First-principles data

Q: What does r2SCAN+rVV10 give for trigonal GST (300 K)?
A: The lattice heat conductivity is 1.5 W/mK, the isotopically pure lattice thermal conductivity is 1.5 W/mK, the polycrystalline lattice thermal conductivity (100 nm grain size) is 1.3 W/mK, the lattice thermal diffusivity is 1.1 mm²/s, the constant-volume heat capacity is 1.34 MJ/(m³ K) and the heat-capacity-weighted anharmonic linewidth-to-frequency ratio in percent is 2.3.
In the lab, Ge2Sb2Te5 (P-3m1) shows a thermal conductivity of 0.47 W/(m K) (film, 295 K, less the electrons' part, time-domain thermoreflectance).

Q: What does PBEsol+DMFT give for Fe2 Ru1 Zr3 in P4/mmm?
A: The max. long-lived d moment (PM state) is 0.322 μB and the largest instantaneous d-shell moment m_inst is 1.706 μB.

Q: What does r2SCAN with HSE06 band edges give for a tellurium dopant on an antimony site in marcasite-type ruthenium diantimonide (under the most favorable growth conditions for the defect) (remark: further charges may be stable)?
A: The E_form (EF at midgap) is 0.09 eV.

Task: estimate the r2SCAN+rVV10 result for melt-quenched amorphous SiO2–Al2O3 (88.9 mol% SiO2, 11.1 mol% Al2O3) (remark: a learned potential made the glass).
Answer: mass density (ρ) 2.306 g/cm^3, Young's modulus of elasticity 72.489 GPa, average number of nearest neighbors per cation 4.058, average bond length 1.650 angstrom and formation energy relative to the pure elements -2.997 eV per atom

Q: What does r2SCAN meta-GGA give for Sc6RhCu2 in Immm?
A: The bandwidth of hyperbolic dispersion is 0.00 eV and the mean interband ε″ (800–2500 nm) is 37.

Q: What does r2SCAN meta-GGA give for C1 In1 V2 in P6_3/mmc?
A: The resistivity–mean free path product along the worst axis is 18.1 ×10⁻¹⁶ Ω m².

Task: estimate the r2SCAN+rVV10 with HSE06 band edges result for monolayer PdSe2 on Sb(01-12) (remark: this method failed a lab check: a barrier's change between two contacts, against spectra).
Answer: electron Schottky barrier 0.752 eV and hole Schottky barrier 1.493 eV

Q: What does r2SCAN+rVV10 give for melt-quenched amorphous As31Se69 (at.%) (remark: a learned potential made the glass)?
A: The mass density (ρ) is 4.392 g/cm^3, the Young's modulus of elasticity is 14.874 GPa, the ⟨CN⟩ is 2.317, the average bond length is 2.414 angstrom and the formation energy relative to the pure elements is -0.006 eV per atom.